Calculated properties

compound; symmetry; case; method; remark; result; experiment
SrZnP2; Pnma; -; DFT-r2SCAN; -; "field gradient Vzz (Sr) 2.02 ×10²¹ V/m²; field gradient's asymmetry (Sr) 0.24; quadrupole coupling size (Sr) 14.9 MHz; highest NQR line (Sr) 2.47 MHz; field gradient Vzz (Zn) 1.55 ×10²¹ V/m²; field gradient's asymmetry (Zn) 0.09"; -
Bi2SrS4; R-3m, #166; -; r2SCAN shifted to the HSE06 gap + SOC; -; "refractive index at long wavelengths 3.12; electronic permittivity 9.73; refractive index at 589 nm 3.81; birefringence at long wavelengths 0.321; birefringence at 589 nm 0.702; onset of direct absorption at 1 per μm 1.22 eV"; -
Ti4AlGe6Si; I-4m2; -; DFT-r2SCAN; -; "shear modulus 91.7 GPa; Young's modulus 220 GPa; Poisson ratio 0.20; density 6.02 g/cm³; hydrostatic bulk modulus 120 GPa; universal anisotropy index 0.17"; -
PdAg6F8; P-31m, #162; -; DFT-r2SCAN; -; "electrons per atom (filled shells, Ag 4d) 9.9; band centre from the valence band top (filled shells, Ag 4d) -1.25 eV; electrons per atom (filled shells, Pd 4d) 8.4; band centre from the valence band top (filled shells, Pd 4d) -1.96 eV; electrons per atom (filled shells, F 2p) 5.7; band centre from the valence band top (filled shells, F 2p) -3.73 eV"; -
PbGe3Si14C2; Pm, #6; +1% (100) biaxial strain; PET-MAD-S 1.6 (machine-learned potential); -; volume 19.8 Å³/atom; -
EuCaRb2Sb2; P-4m2, #115; T = 300 K; r2SCAN+rVV10; -; "frequency below which heat is carried (50%) 24 cm-1; frequency below which heat is carried (90%) 77 cm-1"; -
InCdAsS; R3m, #160; -; DFT-HSE06; -; "calculated least direct gap 0.92 eV; calculated band gap with spin-orbit coupling 0.79 eV; calculated least direct gap with spin-orbit coupling 0.79 eV"; -
CuAgS; Pnma, #62; -; DFT-r2SCAN; -; "highest phonon frequency 347 cm-1; mean phonon frequency 148 cm-1; Debye temperature of the mean phonon frequency 284 K; widest phonon gap 46 cm-1; zero point energy 27.6 meV/atom; isochoric specific heat at 298 K 0.346 J/(g K)"; -
ZnSiO3; Pbca; -; DFT-HSE06; -; calculated band gap 5.54 eV; -
C12H14N2O5; P-1, #2; -; r2SCAN+rVV10; -; "energy above hull 157 meV/atom; cohesive energy 4.92 eV/atom; density 1.53 g/cm³"; -
tetragonal LaVO4; I41/amd; -; DFT-r2SCAN; without LO-TO splitting; top optical phonon 884 cm-1; LaVO4 (monoclinic monazite, P21/c): highest zone-centre phonon = 874.1 cm⁻¹ (powder, 300 K, Raman spectroscopy)
Co2CrV; P4/mmm, #123; -; r2SCAN + SOC; -; "magnetic anisotropy constant 0.43 MJ/m³; magnetic anisotropy energy 0.042 meV per magnetic atom; magnetic anisotropy field 0.89 T; magnetic hardness parameter 0.61; bound on the energy product 291 kJ/m³; spin magnetisation 1.21 T"; -